According to DFT (r2SCAN), Ca2AgGe2 (P4/mbm) has an energy above hull of 88 meV/atom, a cohesive energy of 3.49 eV/atom, a states at Fermi level of 0.42 per eV per atom, an unenhanced Sommerfeld coefficient of 4.90 mJ/(mol K²) and a density of 4.82 g/cm³.
At the DFT (r2SCAN) level, CuSn:Ag,Sb (1 Ag_Cu per 10 Cu sites, 5 Sb_Sn per 10 Sn sites) shows a volume change on forming from the elements of -6.35 %, a heat of formation of -0.00322 eV/atom and an energy above competing phases of 0.023 eV/atom.
According to DFT (r2SCAN), ScMg2Rh2 (Cmmm, orthorhombic) has an energy above hull of 72 meV/atom, a cohesive energy of 4.30 eV/atom, a states at Fermi level of 0.31 per eV per atom, an unenhanced Sommerfeld coefficient of 3.65 mJ/(mol K²) and a density of 5.54 g/cm³.
At the DFT (r2SCAN) level, Ca2Au2GaAl3 (Cm, monoclinic) shows an energy above hull of 44 meV/atom, a cohesive energy of 3.70 eV/atom, a states at Fermi level of 0.28 per eV per atom, an unenhanced Sommerfeld coefficient of 5.28 mJ/(mol K²), a density of 6.53 g/cm³ and a formation energy with spin-orbit coupling of -0.647 eV/atom.
According to DFT (r2SCAN), calcium dioxide (CaO2) (C2/c, monoclinic) has a mean linear thermal expansion coefficient at 300 K of 11.23 10⁻⁶/K, a mean Grüneisen parameter at 300 K of 1.295, a heat capacity at constant pressure at 300 K of 60.48 J/(mol K) and an entropy at 298.15 K of 59.34 J/(mol K).
According to DFT (r2SCAN), Sc8Rh2Al (Imm2, orthorhombic) has an energy above hull of 60 meV/atom, a cohesive energy of 4.71 eV/atom, a states at Fermi level of 0.68 per eV per atom, an unenhanced Sommerfeld coefficient of 17.6 mJ/(mol K²) and a density of 4.27 g/cm³.
At the DFT (r2SCAN) level, mattagamite (cobalt ditelluride) (CoTe2) shows an isochoric heat capacity (50 K) of 26.1 J/(mol K), an isochoric heat capacity (100 K) of 53.4 J/(mol K), an isochoric heat capacity (200 K) of 68.4 J/(mol K), an isochoric heat capacity (298 K) of 71.7 J/(mol K), an isochoric heat capacity (600 K) of 74.1 J/(mol K) and an isochoric heat capacity (1000 K) of 74.4 J/(mol K). Experiment gives it a heat capacity of 75.24 J/(mol K) (298.15 K, adiabatic-shield calorimetry).
According to DFT (r2SCAN), MgSi2 (R-3m, rhombohedral) has a lowest optical phonon at the zone centre (negative if imaginary) of 170.6 cm⁻¹, a mean linear thermal expansion coefficient at 300 K of 13.56 10⁻⁶/K, a thermal expansion coefficient across the c axis at 300 K of 7.442 10⁻⁶/K, a thermal expansion coefficient along the c axis at 300 K of 25.79 10⁻⁶/K, a mean Grüneisen parameter at 300 K of 1.485 and a heat capacity at constant pressure at 300 K of 67.02 J/(mol K).
According to PBEsol+DMFT, Hf2Co3Ni4 (C2/m, monoclinic) (biaxially strained by -1.6% in the (010) plane) has an electronic heat capacity coefficient γ of 49.824 mJ/(mol K²).
According to DFT (r2SCAN), Ti6ZnBi2 (P-62m, hexagonal) has an energy above hull of 36 meV/atom, a cohesive energy of 3.98 eV/atom, a states at Fermi level of 0.61 per eV per atom, an unenhanced Sommerfeld coefficient of 13.05 mJ/(mol K²), a density of 7.55 g/cm³ and a formation energy with spin-orbit coupling of -0.168 eV/atom.
At the r2SCAN, harmonic level, gold (Au) (I-43d, cubic) shows a ratio of the lowest phonon gap's upper edge to its lower (1 if there is no gap) by r2SCAN of 1, a zero-point energy by r2SCAN of 15.2 meV per atom and a vibrational entropy at 298 K by r2SCAN of 50.5 J/(mol K). In the lab, Au (cubic, Fm-3m) shows a standard entropy of 48 J/(mol K) (298.15 K).
According to DFT (r2SCAN), Mg3Al (Pm-3m, cubic) has an energy above hull of 24 meV/atom, a cohesive energy of 2.17 eV/atom, a states at Fermi level of 0.37 per eV per atom, an unenhanced Sommerfeld coefficient of 3.48 mJ/(mol K²) and a density of 2.01 g/cm³.
According to DFT (r2SCAN), ScNiAl3 (Pnma, orthorhombic) has an energy above hull of 36 meV/atom, a cohesive energy of 4.47 eV/atom, a states at Fermi level of 0.45 per eV per atom, an unenhanced Sommerfeld coefficient of 5.30 mJ/(mol K²) and a density of 3.80 g/cm³.
According to DFT (r2SCAN), Ag6V2O5(AsO4)2 (C2/c) has an isochoric heat capacity (50 K) of 150 J/(mol K), an isochoric heat capacity (100 K) of 258 J/(mol K), an isochoric heat capacity (200 K) of 384 J/(mol K), an isochoric heat capacity (298 K) of 453 J/(mol K), an isochoric heat capacity (600 K) of 531 J/(mol K) and an isochoric heat capacity (1000 K) of 557 J/(mol K).
According to DFT (r2SCAN), Na4NpTa3N8 (R-3m, rhombohedral) has a cohesive energy of 5.53 eV/atom, a states at Fermi level of 0.17 per eV per atom, an unenhanced Sommerfeld coefficient of 6.6 mJ/(mol K²), a density of 8.16 g/cm³ and a formation energy with spin-orbit coupling of -1.108 eV/atom.
According to DFT (r2SCAN), NiPt2 (I4/mmm, tetragonal) has an energy above hull of 0.0 meV/atom, a cohesive energy of 5.46 eV/atom, a states at Fermi level of 0.75 per eV per atom, an unenhanced Sommerfeld coefficient of 5.31 mJ/(mol K²), a density of 17.91 g/cm³ and a formation energy with spin-orbit coupling of -0.111 eV/atom.
According to r2SCAN+rVV10, Ca2CuZn2Sb3 (P63/mmc, hexagonal) has an energy above hull of 0.0 meV/atom, a cohesive energy of 3.18 eV/atom, a states at Fermi level of 0.01 per eV per atom, an unenhanced Sommerfeld coefficient of 0.16 mJ/(mol K²), a density of 5.47 g/cm³ and a formation energy with spin-orbit coupling of -0.642 eV/atom.
At the DFT (r2SCAN) level, Ca2ScRh7As3 (I-4m2, tetragonal) shows an energy above hull of 35 meV/atom, a cohesive energy of 5.01 eV/atom, a states at Fermi level of 0.73 per eV per atom, an unenhanced Sommerfeld coefficient of 22.5 mJ/(mol K²) and a density of 7.91 g/cm³.
According to DFT (r2SCAN), Mg2In2Ga15 (R-3m, rhombohedral) has an energy above hull of 118 meV/atom, a cohesive energy of 2.61 eV/atom, a states at Fermi level of 0.39 per eV per atom, an unenhanced Sommerfeld coefficient of 17.7 mJ/(mol K²) and a density of 5.83 g/cm³.
At the DFT (r2SCAN) level, Ga2GeSe (I-42d, tetragonal) shows an isochoric heat capacity (50 K) of 32.0 J/(mol K), an isochoric heat capacity (100 K) of 64.0 J/(mol K), an isochoric heat capacity (200 K) of 87.6 J/(mol K), an isochoric heat capacity (298 K) of 94.0 J/(mol K), an isochoric heat capacity (600 K) of 98.4 J/(mol K) and an isochoric heat capacity (1000 K) of 99.2 J/(mol K).
At the PBEsol+DMFT level, the (010) surface of Ti5V3C2N2 (Cm) (6.8 Å film) shows an electronic heat capacity coefficient γ of 44.69 mJ/(mol K²).
At the r2SCAN+rVV10 level, amorphous Si52La35Al13 oxynitride with 37% N (remark: a learned potential made the glass) shows a vibrational entropy at 300 K of 2.07 k_B per atom and a zero-point energy of 86.7 meV/atom.
At the DFT (r2SCAN) level, Hf2AlSi (Amm2, orthorhombic) shows an energy above hull of 51 meV/atom, a cohesive energy of 5.91 eV/atom, a states at Fermi level of 0.47 per eV per atom, an unenhanced Sommerfeld coefficient of 4.40 mJ/(mol K²), a density of 9.52 g/cm³ and a formation energy with spin-orbit coupling of -0.669 eV/atom.
According to DFT (r2SCAN), europium(II) molybdate (EuMoO4) (I41/a, tetragonal) has an energy above hull of 0.0 meV/atom, a cohesive energy of 5.97 eV/atom, a states at Fermi level of 0.23 per eV per atom, an unenhanced Sommerfeld coefficient of 3.24 mJ/(mol K²) and a density of 6.22 g/cm³.